DFT results

| formula | symmetry | system | theory | result | lab value |
|---|---|---|---|---|---|
| InAl2P2As | I-4m2 | - | LDA | hole mass (harmonic mean over directions) 0.247 m_e; shear modulus (Hill average) 40.73 GPa; Young's modulus (Hill average) 104.2 GPa; elastic constant C11 142.1 GPa; elastic constant C12 34.40 GPa | - |
| TaTiCN | P4/mmm, no. 123 | - | MACE-MPA-0 (machine-learned potential) | energy of formation -1.09 eV per atom | - |
| magnesium germanide MgGe2 | Cmcm, no. 63 | - | r²SCAN, for the best-conducting or the mean polarisation | energy of the lowest plasmon for the best-conducting or the mean polarisation 15.80 eV | - |
| chalcopyrite AlAgS2 | - | - | GGA-PBEsol | volume 20.7 Å³ per atom | volume 20.80 Å³/atom (diffraction) |
| rock-salt TaC | Fm-3m | +1.6% biaxial strain in the (001) plane, other dimensions held | MACE-MPA-0 (machine-learned potential) | lowest optical phonon at the zone centre (negative if imaginary) 384.8 cm⁻¹ | - |
| GaSbCl6 | P21/c, no. 14 | - | r²SCAN+rVV10 | volume 28.4 Å³ per atom | volume 29.48 Å³/atom (diffraction) |
| magnesium titanium nitride MgTi3N4 | R-3m, no. 166 | - | r²SCAN | density 4.81 g/cm³; energy above competing phases 2 meV/atom; states at Fermi level 0.28 per eV per atom | - |
| lithium lanthanum iron oxide LiLa2FeO6 | C2/m, no. 12 | - | r²SCAN | volume 11.2 Å³ per atom | - |